Zr9Co7In14 (Fm-3m) | DFT-r2SCAN | minimum Zr–Co interatomic distance 2.64 Å | minimum Co–In interatomic distance 2.67 Å | minimum Zr–In interatomic distance 2.97 Å
silver cadmium tin sulfide (Ag2CdSnS4) (Pc, monoclinic) | r2SCAN+rVV10 and r2SCAN | frequency of the strongest IR mode 348 1/cm | intensity of the strongest IR band 220 km/mol | infrared intensity sum 1861 km/mol | maximum polar-mode LO frequency ωLO 365 1/cm
strontium rhodium arsenide (SrRhAs2) (Cmcm, orthorhombic) | DFT-r2SCAN | real part of the dielectric function at 633 nm 0.10 | ε″(633 nm) 12
Pd-Cu-Zn compound Pd6CuZn (P4/mmm, tetragonal) | DFT-r2SCAN | unscreened Drude plasma frequency ħω_p 6.25 eV | −ε1/ε2 at 633 nm 0.63 | solar absorptivity of the opaque material 28 % | visible transmittance T_vis at a film thickness of 10 nm 24 % | width of the photon-energy range with hyperbolic dispersion 0.00 eV | interband ε2 averaged over 800–2500 nm 34
Ca-Sc-Ni compound CaSc3Ni8 (R3m, rhombohedral) | DFT-r2SCAN | unscreened plasma frequency 3.05 eV | √⟨v_F²⟩ 2.92 ×10⁵ m/s | interconnect figure of merit ρλ 16.2 ×10⁻¹⁶ Ω m² | minimum plasma energy ħω_p 2.99 eV | ωp,max 3.15 eV | figure of merit ρλ along the optimal transport axis 15.3 ×10⁻¹⁶ Ω m²
ScGeO (P4/nmm, tetragonal) | DFT-r2SCAN | width of the photon-energy range with hyperbolic dispersion 1.35 eV | interband ε2 averaged over 800–2500 nm 2.2
La2GeMoO8 (I-4, tetragonal) | DFT-r2SCAN | elastic modulus c11 197 GPa | elastic modulus c12 125 GPa | elastic modulus c13 91.4 GPa | elastic modulus c33 186 GPa | elastic modulus c44 35.2 GPa | elastic modulus c66 47.6 GPa
cubic boron monoarsenide | revPBE | ΔHf 0.01 eV/atom
Sr3MgIn12 (P4/mmm) | DFT-r2SCAN | B0 31 GPa
Rh2Cu3 (R-3m) | HSEsol | calculated energy gap 0.00 eV
SbAlSe3 (R3m, rhombohedral) | rVV10 | wavenumber of the lowest-lying optical phonon at the Brillouin zone centre (negative if imaginary) 50.41 1/cm
SrPF7 (P-1, triclinic) | DFT-r2SCAN | average Bader volume of Sr 17.0 Å3 | average Bader volume of P 2.1 Å3 | average Bader volume of F 14.0 Å3
V-Fe-Cu compound VFe2Cu (I-4m2, tetragonal) | DFT-PBEsol (remark: doubtful; without LO-TO splitting) | maximum zone-center phonon frequency (no LO-TO splitting) 292 1/cm
1T-chromium ditelluride | PBE0 | lattice parameter a 3.876 Å | unit-cell edge length c 6.090 Å [experimental value: a = 3.788, c = 6.103 Å (powder X-ray diffraction)]
ordered MgTe0.75S0.25 (P-43m, cubic) | DFT-PBEsol | direction-averaged optical dielectric constant 5.358 | mean κ_lat (T = 300 K) 6.931 W/m-K | mean phonon thermal conductivity κph at 300 K, excluding phonon-isotope scattering 7.297 W/m-K | mean long-wavelength refractive index 2.315 | optical birefringence (extraordinary minus ordinary) 0.000
β-Zn2P2O7 (C2/m), Eu on Zn's site | r2SCAN with HSE06 band edges | no. of unpaired electrons for defect charge +1 6 | no. of unpaired electrons for defect charge 0 7